Calculated properties

With r2SCAN+rVV10, we obtain for AgSbS2 in P21/m a mean Bader charge (Ag) of 0.40 e, a mean Bader charge (Sb) of 1.23 e and a mean Bader charge (S) of -0.82 e.
Calculations on Y2CuAu3Si4 in P-4m2 with r²SCAN yield a states at Fermi level with spin-orbit coupling of 0.25 per eV per atom.
With r²SCAN, we obtain for intermetallic MgAg<sub>4</sub>Zn<sub>4</sub> in I4/mmm an absorption of a small sphere in water (400 to 700 nm) of 13 μm²/μm³ and an absorption of a small sphere in water (700 to 1350 nm) of 2.0 μm²/μm³.
With r2SCAN and r2SCAN+rVV10, we obtain for WMo<sub>2</sub>Se<sub>2</sub>S<sub>4</sub> in P3m1 a largest Pockels coefficient of 1.19 pm/V, a largest n3r of 14.5 pm/V and a largest n3r over the permittivity along the field of 2.72 pm/V.
Calculations on intermetallic V<sub>3</sub>Mo<sub>2</sub>Rh in P4/mmm with r²SCAN yield a density of states within about 0.2 eV of the Fermi level of 0.757 states/eV per atom.
With r2SCAN+rVV10, we obtain for cesium silver indium chloride (CsAgIn<sub>2</sub>Cl<sub>8</sub>) in R-3 a mean Bader basin volume (Cs) of 37.9 Å³, a mean Bader basin volume (Ag) of 19.2 Å³, a mean Bader basin volume (In) of 17.4 Å³ and a mean Bader basin volume (Cl) of 31.4 Å³.
Calculations on Xe(110) on ZnCl<sub>2</sub>(010) with r2SCAN+rVV10 with HSE06 band edges yield a valence offset (film less substrate) of 0.988 eV and a conduction offset (film less substrate) of 2.39 eV.
Calculations on intermetallic Y<sub>2</sub>MnCo<sub>3</sub> in P6<sub>3</sub>/mmc with r²SCAN yield an electrons per atom (filled shells, Y 4d) of 2.4, a band centre from the Fermi level (filled shells, Y 4d) of -2.20 eV, an electrons per atom (filled shells, Mn 3d) of 5.7, a band centre from the Fermi level (filled shells, Mn 3d) of -2.57 eV, an electrons per atom (filled shells, Co 3d) of 7.8 and a band centre from the Fermi level (filled shells, Co 3d) of -2.47 eV.
Calculations on chalcopyrite GaAlAs2 in I-42d with r²SCAN yield an electrons per atom (filled shells, As 4p) of 3.8 and a band centre from the valence band top (filled shells, As 4p) of -2.75 eV.
With SevenNet-0 (machine-learned potential), we obtain for FeNbO<sub>4</sub> (iron(III) niobate) in Pnc2 (cell parameters taken from ScNbO<sub>4</sub>) (remark: without LO-TO splitting) a highest zone-center phonon of 782 cm-1. When unstrained FeNbO4 (monoclinic, ordered wolframite type, P2/c) is measured, the highest zone-centre phonon is 818 cm⁻¹ (powder, Raman).
Calculations on Mg<sub>2</sub>PN<sub>3</sub> in Cmc2<sub>1</sub> with r²SCAN yield a rms displacement along one axis at 0 K (Mg) of 0.050 Å, a rms displacement along one axis at 0 K (P) of 0.037 Å and a rms displacement along one axis at 0 K (N) of 0.051 Å.
With MACE-MPA-0 (machine-learned potential), we obtain for LaGeTeO<sub>6</sub> in P312 a formation energy of -2.08 eV/atom.
Calculations on electrons in Pd2P2O7 in C2/c with r2SCAN + SOC (remark: The undoped crystal's own electrons and holes change the coefficient by 10 μV/K or more up to 10¹⁸ per cm³ at 900 K, and the second set's often at heavier doping and lower temperature too. Those values hang on the gap, and on giving electrons and holes the same relaxation time. r2SCAN usually makes a gap too narrow. HSE06 gives these bands a gap of 2.85 eV) yield a Seebeck coefficient at 300 K (doping 1e+18 per cm³) of -605 μV/K, a Seebeck coefficient at 300 K (doping 1e+19 per cm³) of -408 μV/K, a Seebeck coefficient at 300 K (doping 1e+20 per cm³) of -222 μV/K and a Seebeck coefficient at 300 K (doping 1e+21 per cm³) of -96 μV/K.
Calculations on a S-on-Se antisite defect (SSe) in Ba<sub>2</sub>SeS in R-3m (Δμ at the growth limit of lowest defect ΔH<sub>f</sub>) with r2SCAN+rVV10 with HSE06 band edges (remark: Its formation energy is below zero at every Fermi level, so either the crystal takes up this defect in bulk, or a competing phase that would limit it isn't listed) yield a formation energy with Fermi level at valence band top (charge +1) of -0.17 eV and a formation energy with Fermi level at valence band top (charge 0) of -0.16 eV.
With r2SCAN with HSE06 band edges, we obtain for InGa3O6 in P-1 a p type limit above valence band of 0.97 eV.
Calculations on MoOSeCl7 in P-1 with HSE yield a calculated least direct gap of 2.75 eV.
With r2SCAN+rVV10 with HSE06 band edges, we obtain for Mg on In's site in Ba4In2Te2Se5 in P4/mbm (in the growth that favours it most) (remark: further charges may be stable) a formation energy with Fermi level in mid gap of -0.05 eV.
With optB88-vdW, we obtain for aluminum selenide (Al<sub>2</sub>Se<sub>5</sub>) in C2/m (-2% axial strain in the [010] direction) a calculated smallest direct gap of 1.577 eV.
With HSE06+D3, we obtain for Ag3VO4 in C2/c a formation energy of -1.06 eV/atom.
With r²SCAN, we obtain for Mg<sub>2</sub>Zn<sub>2</sub>InNS<sub>4</sub> in P3m1 a formation energy of -1.04 eV/atom.
Calculations on intermetallic Sc<sub>2</sub>Ni<sub>2</sub>Pb in Cmmm (compare: mixture) with LDA against the same mixture relaxed again yield an energy in LDA above the mixture of its competing phases of 0.0 meV per atom.
Calculations on intermetallic Cu<sub>8</sub>In<sub>3</sub>Sn in P3m1 with r²SCAN yield a plasma frequency of 6.10 eV, a rms Fermi velocity of 10.3 ×10⁵ m/s, a resistivity times mean free path of 14.3 ×10⁻¹⁶ Ω m², a lowest plasma frequency of 5.54 eV, a highest plasma frequency of 7.09 eV and a resistivity times mean free path along best axis of 11.3 ×10⁻¹⁶ Ω m².
With r²SCAN, we obtain for La4Au3In in Pmm2 a nearest neighbours (Au–In) of 3.10 Å, a nearest neighbours (Au–Au) of 3.12 Å and a nearest neighbours (La–Au) of 3.15 Å.
With r²SCAN, we obtain for yttrium aluminum silicide (Y<sub>3</sub>Al<sub>4</sub>Si<sub>2</sub>) in P-62m a reflectance (450 nm) of 59 %, a reflectance (550 nm) of 57 %, a reflectance (633 nm) of 59 % and a reflectance (650 nm) of 60 %.
Calculations on intermetallic Sc<sub>3</sub>Ni<sub>8</sub>Sn in P3m1 with r²SCAN yield a formation energy of -0.42 eV/atom.
Calculations on a GaSe(0001) (P6<sub>3</sub>/mmc)/Ta<sub>3</sub>N<sub>5</sub>(001) stack with r2SCAN+rVV10 yield a work of separation of 0.42 J/m², a shortest distance across of 2.98 Å and an interface dipole of -0.49 eV.
With r2SCAN+rVV10 with HSE06 band edges, we obtain for the S self-interstitial (S<sub>i</sub>) in B1 lead sulfide (Δμ at the growth limit of lowest defect ΔH<sub>f</sub>) (remark: further charges may be stable) a formation energy with Fermi level at valence band top (charge 0) of 1.68 eV and a formation energy with Fermi level at valence band top (charge -2) of 3.33 eV.
Calculations on Ti2N on AlN(000-1) with r²SCAN yield an interface energy of 1.11 J/m².
Calculations on intermetallic TiPd<sub>12</sub>Sn<sub>3</sub> in P4/mmm with r²SCAN yield a volume of 15.7 Å³/atom.
With r²SCAN, we obtain for intermetallic Pt<sub>7</sub>Pb in Fm-3m (ε<sub>biax</sub> = -1% in the (110) plane) a volume of 16.2 Å³/atom.
Calculations on a two-dimensional crystal of Bi<sub>3</sub>SbS<sub>2</sub>Te<sub>4</sub> in Pm (1-layer slab) with PET-OMAD-S+D3(BJ) (machine-learned potential) yield a formation energy of -0.14 eV/atom.
With HSE, we obtain for TiZrCGe in P-6m2 a lowest optical phonon at the zone centre (negative if imaginary) of 89.69 cm⁻¹.